Simulation summary

| compound | space group | case | experiment | theory | result |
|---|---|---|---|---|---|
| Cd2HgTe3 | Cc | - | - | phonons at Γ and the response to a field (r²SCAN+rVV10) | low-frequency dielectric constant used as input to AMSET 13.8; polar phonon effective energy ħω_eff 15 meV |
| BeTe | R-3m | at 300 K | - | r²SCAN+rVV10 | force from third-order IFCs as % of that from second-order IFCs at classical thermal displacements 19; % of heat-carrying phonon scattering from 4ph processes 8; off-diagonal contribution to lattice thermal conductivity in percent 0.00 |
| VNi2Ga on AlN(10-10) | - | - | - | r2SCAN | interfacial energy per unit area (γ_int) 2.13 J m-2 |
| SnY | Pnma | - | - | r2SCAN | intraband plasma frequency 3.42 eV; rms band velocity at the Fermi level 5.32 ×10⁵ m/s; product of electrical resistivity ρ and carrier mean free path λ 22.7 ×10⁻¹⁶ Ω m²; minimum unscreened plasma frequency 1.97 eV; maximum Drude plasma frequency 5.06 eV; ρλ product along the best axis 10.3 ×10⁻¹⁶ Ω m² |
| BiCuPdS3 | P212121 | - | - | r2SCAN | theoretical Eg^dir 0.71 eV; theoretical Eg (with SOC) 0.58 eV |
| IrCd2Na3O6 | C2/m | - | - | r2SCAN | elastic constant C44 36.3 GPa; elastic constant C55 39.7 GPa; elastic constant C66 56.3 GPa; elastic constant C15 4.2 GPa; elastic constant C25 -0.1 GPa; elastic constant C35 -1.6 GPa |
| Ti2InKO6 | C2/c | - | - | r²SCAN shifted to the HSE06 gap | threshold energy for direct absorption of 1 per micrometer 5.49 eV; theoretical offset of the absorption onset above the band gap 0.05 eV; threshold energy for direct absorption of 10 per micrometer 5.73 eV; absorption coefficient at 589 nm from direct transitions 0.00 per μm; ideal solar cell efficiency for a 0.5 μm thick absorber with direct absorption only 0.0 % |
| ordered Ta0.5Nb0.5Sn2 | I4/mcm | - | - | r2SCAN | N(EF) 0.43 per eV per atom |
| IrNiLaAs2 | P4/nmm | - | - | r2SCAN | mass density 10.20 g/cm³; signed distance to the hull of all other phases (positive above) 10 meV atom⁻¹; cohesive energy 5.19 eV per atom; DOS at EF 0.28 per eV per atom |
| Pd2Pa3Si4 | C2/m | - | - | r2SCAN | CIELAB lightness L* 77; a* (CIELAB colour) -1; CIE 1976 b* coordinate 5; CIELAB chroma C* 5 |
| rocksalt KCl | Fm-3m | - | volume = 31.15 Å³/atom (diffraction) | PBE0 | volume per atom 31.9 Å3/atom |
| bilayer Ta2Te | - | - | - | r²SCAN+rVV10 | normal stiffness Kn 64.7 GPa/nm; interlayer shear force constant per unit area 10.3 GPa/nm; interlayer gap d_gap (nucleus to nucleus) 3.247 angstrom |
| CuCr3P4O16 | Pm | - | - | r²SCAN+U | saturation magnetisation μ_0M_s 0.40 T |
| ScOF | P21/c | holes | - | r²SCAN+SOC | maximum power factor per unit relaxation time (PF/τ) at 300 K 28 ×10¹⁰ W/(m K² s); maximum power factor per unit relaxation time (PF/τ) at 600 K 45 ×10¹⁰ W/(m K² s); maximum power factor per unit relaxation time (PF/τ) at 900 K 50 ×10¹⁰ W/(m K² s) |
| BaCsP3 | C2/m | - | - | HSE06 | theoretical band gap 1.29 eV |
| Ag2ZnSnS4 | I-4 | Sn vacancy, in the growth that favours it most | - | r²SCAN with HSE06 band edges | ΔEf(q = +2) with the Fermi energy at the VBM 1.03 eV; ΔEf(q = +1) with the Fermi energy at the VBM 1.94 eV; ΔEf(q = -1) with the Fermi energy at the VBM 3.44 eV; ΔEf(q = -2) with the Fermi energy at the VBM 4.68 eV |